First-principles data

Calculations on the tetragonal K2HgO2(110)/orthorhombic Ta3N5(001) interface, lattice match 2 with r²SCAN+rVV10 yield a work of separation of 1.45 J/m², a shortest distance across of 1.87 Å and an interface dipole of -1.32 eV.

With r²SCAN+rVV10 with HSE06 band edges, we obtain for monoclinic Pt6Si5(001)/cubic LiCl(100) (remark: this method failed a lab check: a barrier's change between two metals on one substrate) an electron barrier of 3.87 eV and a hole barrier of 4.03 eV.

With r²SCAN+rVV10, we obtain for TiNiPt2AlGa in Pmm2 (periodic 1/1 multilayer) a density of states within about 0.4 eV of the Fermi level of 0.631 states/eV per atom.

Calculations on LaIrGa5 in P4/mmm with DFT-r2SCAN yield a resistivity times mean free path along worst axis of 26.6 ×10⁻¹⁶ Ω m².

Calculations on Ce2AlVO6 in P21/c with r²SCAN+U yield an electrons per atom (filled shells, Ce 5d) of 1.2, a band centre from the valence band top (filled shells, Ce 5d) of -5.08 eV, an electrons per atom (filled shells, Ce 4f) of 1.2, a band centre from the valence band top (filled shells, Ce 4f) of -0.46 eV, an electrons per atom (filled shells, Al 3p) of 0.6 and a band centre from the valence band top (filled shells, Al 3p) of -6.21 eV.

Measurements on KF·2H2O (Pmc21) find a formation enthalpy of -1159 kJ/mol for KF(H2O)2 (orthorhombic, 298 K). Calculations on KF·2H2O in Pmc21 with r²SCAN+rVV10 yield an energy of formation of -1.6 eV per atom.

With r²SCAN+rVV10, we obtain for Cs2RbAg2Br7 in I4/mmm a unscreened plasma energy of free electrons of 2.31 eV, a least unscreened plasma energy over polarisations of 0.23 eV, a lowest plasmon of 1.61 eV, a width of clear window above plasmon of 0.00 eV, a sunlight absorbed by an opaque piece of 69 % and a daylight through a 10 nm film of 91 %.

With BLYP, we obtain for YGaAl2N4 in Pmm2 a mean electronic relative permittivity of 5.644 and a long-wavelength refractive index (mean over directions) of 2.376.

Calculations on Ti4GaSn in P-6m2 with DFT-r2SCAN yield an energy of formation of -0.4 eV per atom.

Calculations on Pnma SrGd2O4(101) on P21/c GeS2(001) with r²SCAN+rVV10 with HSE06 band edges (remark: 4f levels left out) yield a valence offset (film less substrate) of 0.08 eV and a conduction offset (film less substrate) of 1.71 eV.

With r²SCAN+rVV10 with HSE06 band edges, we obtain for 1L-PtSe2/1L-SnS2 an electron barrier from the lower sheet into the upper of 0.816 eV.

Measurements on unstrained Mn2AlB2 (Cmmm) find an ordered moment of 0.71 μB (for Mn, 1.6 K, neutron powder diffraction). Calculations on Mn2AlB2 MAB phase in Cmmm (+1.2% biaxial strain in the (100) plane) with optB88-vdW yield a density of states within about 0.2 eV of the Fermi level of 0.524 states/eV per atom, a spin polarisation near the Fermi level of 33.15 % and a largest spin moment on one atom of 0.430 μB.